| Formula | Symmetry | System | Method | Remark | Result | experiment |
|---|---|---|---|---|---|---|
| Sc2PdGe2 | C2/m | - | r²SCAN | - | N(E_F) 0.49 per eV per atom | - |
| Mg3Au2Zn9 | Immm | - | r²SCAN | - | CIELAB lightness 89; CIELAB a* (+ red, − green) 1; CIELAB yellow-blue coordinate b* 2; chroma in the CIE L*a*b* colour space 3 | - |
| BiFeOTe2 | P1 | (001) surface, ending in Te over Bi | r²SCAN | - | work function Φ 4.5 eV | - |
| BaTa2O6 | P-31m | point defect K_Ba | r2SCAN with HSE06 band edges | - | E(0/-1) - E_VBM 1.04 eV; E_CBM - E(0/-1) 4.89 eV | - |
| K3Na2AuO2Te | P-4m2 | +2% (001) biaxial strain | r2SCAN+D4 | - | calculated min. direct gap 1.894 eV | - |
| C3H3AgN2 | Pbca | - | r2SCAN+rVV10 | - | average Bader charge of Ag 0.51 e; average Bader charge of C 0.27 e; average Bader charge of N -0.81 e; average Bader charge of H 0.09 e | - |
| Ba2MgPt3Sb4 | P-4m2 | - | r2SCAN+rVV10 | - | plasma energy 3.60 eV; root-mean-square Fermi velocity 6.43 ×10⁵ m/s; figure of merit ρ_0λ 26.0 ×10⁻¹⁶ Ω m²; min. plasma freq. 2.19 eV; highest plasma frequency ω_p in any direction 4.12 eV; resistivity scaling figure of merit ρλ for the best axis 20.4 ×10⁻¹⁶ Ω m² | - |
| Cd4Te3Se | Pmm2 | Se on Cd's site, site 1a at 0 0 0 | HSE | further charges may be stable | E(+2/+1) - E_VBM 0.03 eV; E_CBM - E(+2/+1) 1.36 eV; E(+1/0) - E_VBM 0.28 eV; E_CBM - E(+1/0) 1.12 eV; E(0/-2) - E_VBM 1.35 eV; E_CBM - E(0/-2) 0.05 eV | - |
| Rb2AlPu3O12 | C2/m | - | r2SCAN+U | - | n(Pu 5f) per atom summed over filled states 4.7; barycentre of the filled part of the Pu 5f band referenced to the valence band edge E_v -2.00 eV; n(O 2p) per atom summed over filled states 4.5; barycentre of the filled part of the O 2p band referenced to the valence band edge E_v -2.52 eV | - |
| HgGeF6 | R-3 | point defect In_Hg, 1 in every 4 substituted | HSE | doubtful: it includes the strain energy of another functional's geometry | substitution energy E_sub -2.0 eV | - |
| Hg3ZrS2F6 | P-3m1 | - | r²SCAN | - | band gap pressure coefficient -54.3 meV/GPa; calculated volume deformation potential of the band gap a_V 1.51 eV; calculated volume deformation potential of the minimum direct band gap 1.91 eV; modulus of hydrostatic compression 27.8 GPa | - |
| Y5Co2Au | I4/mcm | - | r²SCAN | - | largest local moment 1.23 μB; magnetization 0.00 T; Fermi-level spin polarization magnitude 0.00 %; energy change from FM to the most stable non-FM ordering -32 meV per magnetic atom | - |
| BiSiF7 | P2_1 | n-type conduction | r2SCAN with spin–orbit coupling | The electrons are so heavy that they may hop rather than move in bands, which the calculation assumes | thermoelectric power (TEP) at 300 K with doping of 1e+18 per cubic centimetre -720 uV/K; thermoelectric power (TEP) at 300 K with doping of 1e+19 per cubic centimetre -522 uV/K; thermoelectric power (TEP) at 300 K with doping of 1e+20 per cubic centimetre -325 uV/K; thermoelectric power (TEP) at 300 K with doping of 1e+21 per cubic centimetre -138 uV/K | - |
| O1-CoO2 | P-3m1 | - | r2SCAN+U+rVV10 | - | magnitude of C_Q(O) 1.59 MHz; highest-frequency O NQR line 0.477 MHz | - |
| Ba2TaRuO6 | P4/mmm | - | r²SCAN | - | average DOS within approximately ±0.4 eV of the Fermi level 0.157 states/eV per atom; near-E_F spin polarization -48.08 %; maximum local spin moment 0.652 μB | - |
| FePdP | P4/nmm | point defect S_P, 1 in every 8 substituted | HSE | - | average DOS within approximately ±0.4 eV of the Fermi level 0.477 states/eV per atom | - |
| Ba4Ta2O9 | P321 | (11-20) surface plane | r²SCAN | - | surface energy γ 0.8 J/m2 | - |
| YSe3O9 | Cc | - | r²SCAN | - | E_hull 127 meV atom⁻¹; cohesive energy 4.11 eV/atom; density 3.36 g/cm³ | - |
| SrMg2BiSb | P3m1 | n-type conduction | HSE06 with spin–orbit coupling | - | thermoelectric power (TEP) at 900 K with doping of 1e+18 per cubic centimetre -557 uV/K; thermoelectric power (TEP) at 900 K with doping of 1e+19 per cubic centimetre -452 uV/K; thermoelectric power (TEP) at 900 K with doping of 1e+20 per cubic centimetre -259 uV/K; thermoelectric power (TEP) at 900 K with doping of 1e+21 per cubic centimetre -92 uV/K | - |
| La5InAl5 | P-6m2 | - | r²SCAN | - | abs. cross section per particle volume (small sphere in water, 400–700 nm) 14 μm²/μm³; abs. cross section per particle volume (small sphere in water, 700–1350 nm) 4.3 μm²/μm³ | - |
| TaRu2 | Cmmm | - | r²SCAN | - | n(Ta 5d) per atom summed over filled states 3.8; band center ε_5d − E_F of occupied Ta states -2.81 eV; n(Ru 4d) per atom summed over filled states 7.2; band center ε_4d − E_F of occupied Ru states -2.64 eV | - |
| pyrite-type PtSb2 | - | - | r2SCAN+D4 | - | volume per atom 23 Å³ per atom | volume 22.28 Å³/atom (diffraction) |
| ordered ZnGe0.5Si0.5As2 | I-4 | mobile holes (h⁺) | r2SCAN with spin–orbit coupling | The undoped crystal's own electrons and holes change the coefficient by 10 μV/K or more up to 10¹⁸ per cm³ at 900 K, and the second set's often at heavier doping and lower temperature too. Those values hang on the gap, and on giving electrons and holes the same relaxation time. r2SCAN usually makes a gap too narrow. HSE06 gives these bands a gap of 1.34 eV | thermoelectric power (TEP) at 900 K with doping of 1e+18 per cubic centimetre 588 uV/K; thermoelectric power (TEP) at 900 K with doping of 1e+19 per cubic centimetre 441 uV/K; thermoelectric power (TEP) at 900 K with doping of 1e+20 per cubic centimetre 255 uV/K; thermoelectric power (TEP) at 900 K with doping of 1e+21 per cubic centimetre 113 uV/K | - |
| Ag3GeSe2S2 | C2 | - | r²SCAN | - | abs. cross section per particle volume (small sphere in water, 400–700 nm) 7.0 μm²/μm³; abs. cross section per particle volume (small sphere in water, 700–1350 nm) 15 μm²/μm³ | - |
| wurtzite-stannite Cu2HgGeS4 | Pmn21 | - | r²SCAN | - | peak electromechanical coupling k² of the shear thickness mode 1.9 %; maximum effective transverse piezoelectric coefficient e_31,f 0.44 C m⁻²; maximum harvesting FOM (e_31,f)²/(ε_0ε_r) 1.4 GPa | - |
| MgAl2TiO6 | R3 | - | r²SCAN | - | optical dielectric constant 3.88; ε_ionic 10.3; refractive index 1.97; linear birefringence 0.071; sub-bandgap reflectance 0.106; electronic polarisability 10.8 Å³ per formula unit | - |
| TiNb6Rh2 | C2/m | - | r²SCAN | - | hyperbolic bandwidth 0.00 eV; ⟨ε_2^inter⟩ (800–2500 nm) 78 | - |
| K6Be4O(CO3)6 | R-3 | - | HSE | - | calculated energy band gap 6.7 eV | - |
| CrB-type YGe | Cmcm | dilute Al solute | r²SCAN | - | aluminum heat of solution -0.05 eV; enthalpy of solution of Al at saturation 0.21 eV; lattice volume change per dissolved aluminum atom 4.1 Å³ | - |
| RbSmO2 | R-3m | Cl on O's site | HSE | further charges may be stable; 4f levels left out | E(+1/0) - E_VBM 4.90 eV; E_CBM - E(+1/0) 0.03 eV | - |
| CeCoGe3 | I4mm | [100] axis strained uniaxially by +0.5% | r²SCAN | - | volume per atom 18 Å³ per atom | unstrained CeCoGe3 (I4mm): volume 18.34 Å³/atom (diffraction) |
| AgTaWO6 | R3 | - | r²SCAN | signs depend on the cell's orientation | Pockels coefficient r33 39.3 pm/V; Pockels coefficient r51 34.9 pm/V; Pockels coefficient r13 20.4 pm/V; Pockels coefficient r22 19.8 pm/V; Pockels coefficient r11 12.6 pm/V; Pockels coefficient r41 6.14 pm/V | - |